Calculated properties

crystal  space group  case  measured  theory  remark  result
Be2La2O5  C2/c, no. 15  electrons as charge carriers  -  HSE06 + SOC  -  thermopower at 900 K for a doping level of 1e+18 cm⁻³ -762 μV K⁻¹; thermopower at 900 K for a doping level of 1e+19 cm⁻³ -563 μV K⁻¹; thermopower at 900 K for a doping level of 1e+20 cm⁻³ -365 μV K⁻¹; thermopower at 900 K for a doping level of 1e+21 cm⁻³ -167 μV K⁻¹
In5SnAs3Te  P1  -  -  r2SCAN+rVV10  -  mean atomic volume 31.0 Å³/atom
RhMgP  P2_1/c, no. 14  -  -  r2SCAN+rVV10  -  K0 123 GPa
ordered Ag2Te0.75Se0.25  P1, no. 1  hole-type charge carriers  -  HSE06 + SOC  -  thermopower at 300 K for a doping level of 1e+18 cm⁻³ 544 μV K⁻¹; thermopower at 300 K for a doping level of 1e+19 cm⁻³ 347 μV K⁻¹; thermopower at 300 K for a doping level of 1e+20 cm⁻³ 161 μV K⁻¹; thermopower at 300 K for a doping level of 1e+21 cm⁻³ 31 μV K⁻¹
GaBa5Si2  I4/mcm, no. 140  -  -  DFT (r2SCAN)  -  average Bader charge of Ba 1.03 e; average Bader charge of Ga -1.91 e; average Bader charge of Si -1.61 e
FeSe2O5  C2/c  -  -  r2SCAN+U  -  E_above_hull 40 meV/atom; ρ 4.41 g cm⁻³
Ba3FeBi2O9  P-3m1  +6.75% shear strain between [11-20] and [1-100]  -  DFT (PBEsol)  -  computed band-gap energy 0.00 eV
ZrAgSi2O7  C2, no. 5  at T = 300 K  -  DFT (r2SCAN)  -  100 × F_cubic/F_harmonic at classical thermal displacements 14; percent of heat-carrying phonon scattering due to four-phonon processes 19; percentage of lattice thermal conductivity from wave-like tunnelling 18
ZnIn2Te2S2  P1  -  -  r2SCAN and r2SCAN+rVV10  signs depend on the cell's orientation  ionic Pockels tensor component r63^ion -0.97 pm/V; ionic Pockels tensor component r52^ion -0.52 pm/V; ionic Pockels tensor component r41^ion -0.68 pm/V; ionic Pockels tensor component r43^ion 0.66 pm/V; ionic Pockels tensor component r32^ion 0.43 pm/V; ionic Pockels tensor component r33^ion 0.53 pm/V
FeMnCr2  F-43m, no. 216  -  -  DFT (r2SCAN)  -  relative change in magnetic moment per unit volumetric strain, (dM/M)/(dV/V) 1.47; bulk modulus B 114 GPa
Ni3Rh4Ir  C2/m  -  -  DFT (r2SCAN)  -  Ni spin moment magnitude (with SOC) 0.90 μ_B; Ir spin moment magnitude (with SOC) 0.27 μ_B; total ms (with SOC) 4.89 μB per formula unit
amorphous Ca0.6Ti0.4O1.4 on 4H-SiC  -  -  -  r2SCAN with hybrid band edges  a learned potential made the glass  valence band offset (barrier for holes) 2.957 eV
Co3C  Pnma, no. 62  at T = 300 K  -  DFT (r2SCAN)  -  phonon frequency below which 50% of the heat is carried 85 1/cm; phonon frequency below which 90% of the heat is carried 195 1/cm
Pa3PuO8  Pm-3m  -  -  r2SCAN+U  -  Pa-6d N(EF) per eV per Pa atom 0.050; Pa-5f N(EF) per eV per Pa atom 1.30; Pu-6d N(EF) per eV per Pu atom 0.061; Pu-5f N(EF) per eV per Pu atom 0.25; O-2p N(EF) per eV per O atom 0.020
C4H10DyN3O12  P-1, no. 2  -  -  r2SCAN+rVV10 shifted to the HSE06 gap  -  long-wavelength index of refraction 1.61; high-frequency dielectric constant 2.60; refractive index at a wavelength of 589 nm 1.63; long-wavelength birefringence 0.145; birefringence at 589 nm 0.155; Abbe's number 52
RuCa3LiO6  R-3c, no. 167  -  -  DFT (r2SCAN)  -  K/G 1.79; longitudinal elastic wave velocity (vl) 6.95 km/s; transverse wave speed cT 3.94 km/s; vm 4.38 km/s; Debye temperature TD 570 K; κph,min 1.6 W/(m K)
Nb2LaNaO7  I-4m2, no. 119  -  -  hybrid DFT (HSE06)  -  computed band-gap energy 3.07 eV
K7O2IBr2  I4/mmm  -  -  r2SCAN+rVV10  -  effective mass of conduction electrons within the a–b plane 0.42 m_0; electron mass parallel to the c-axis 0.54 m_0
chalcopyrite InCuS2  -  -  band gap 1.54 eV (chalcopyrite)  N12  -  computed band-gap energy 0.46 eV
AlSr3HO4  I4/mcm, no. 140  -  -  DFT (r2SCAN)  without LO-TO splitting  highest optical phonon frequency at Γ 1039 1/cm
AuCaF5  P-1, no. 2  -  -  r2SCAN shifted to the HSE06 gap  -  direct-transition absorption onset at α = 1 × 10⁴ cm⁻¹ 4.76 eV; computed excess of the optical onset over the energy gap 0.12 eV; direct-transition absorption onset at α = 10 × 10⁴ cm⁻¹ 5.82 eV; direct contribution to the absorption coefficient at 589 nm 0.00 per μm; ideal solar cell efficiency η (thickness L = 0.5 μm, direct absorption) 0.0 %
Ti2In2O7(211) surface  Fd-3m, no. 227  -  -  DFT (r2SCAN)  -  surface energy σ 0.83 J m⁻²
NaC6O2Br4  P2_1/c, no. 14  -  -  r2SCAN+rVV10  -  layer height h from lowest to highest nucleus 5.48 angstrom; centre-to-centre layer separation in the crystal 7.61 angstrom; distance of closest approach between atoms of different layers 3.72 angstrom
InLaO3  P6_3cm, no. 185  neutral missing indium atom (VIn), under indium-rich conditions  -  DFT (r2SCAN)  -  energy of formation 7.93 eV
CuPdNb2  P4/mmm, no. 123  -  -  DFT (r2SCAN)  -  reflectance trough wavelength 400 nm; reflectance at the dip minimum 47 %
GeCl4  P2_1/c, no. 14  -  -  r2SCAN+rVV10  -  4s orbital population per Ge atom (occupied states) 1.1; occupied Ge 4s band centre relative to the VBM -9.78 eV; 4p orbital population per Ge atom (occupied states) 1.9; 3p orbital population per Cl atom (occupied states) 5.3; occupied Cl 3p band centre relative to the VBM -1.29 eV
InAuTi4C2  P-6m2, no. 187  -  -  DFT (PBEsol)  -  min. optical phonon freq. at Γ (imag. as negative) 51.14 1/cm
Ag3Na2KCl6  C2/m, no. 12  -  -  r2SCAN+rVV10  -  nearest-neighbour Ag–Cl distance 2.69 angstrom; nearest-neighbour Na–Cl distance 2.77 angstrom; nearest-neighbour K–Cl distance 2.96 angstrom
CaB6  Pm-3m, no. 221  -  volume 10.17 Å³/atom (diffraction)  DFT (PBE)  -  mean atomic volume 10.2 Å³/atom
InZr3C2  P6_3/mmc, no. 194  -  -  DFT (r2SCAN)  -  mean ε2 over 800–2500 nm (interband only, no Drude term) 23
Sn6Mg5Ca  Immm, no. 71  -  -  DFT (r2SCAN)  -  C11 64.1 GPa; C12 36.6 GPa; C13 45.8 GPa; C22 79.2 GPa; C23 34.6 GPa; C33 61.4 GPa
SnZn2Rh4Co  P4/mmm, no. 123  -  -  DFT (r2SCAN)  -  lightness in the CIE L*a*b* color space 80; CIE 1976 a* coordinate 1; CIELAB b* 0.00; chroma C* 1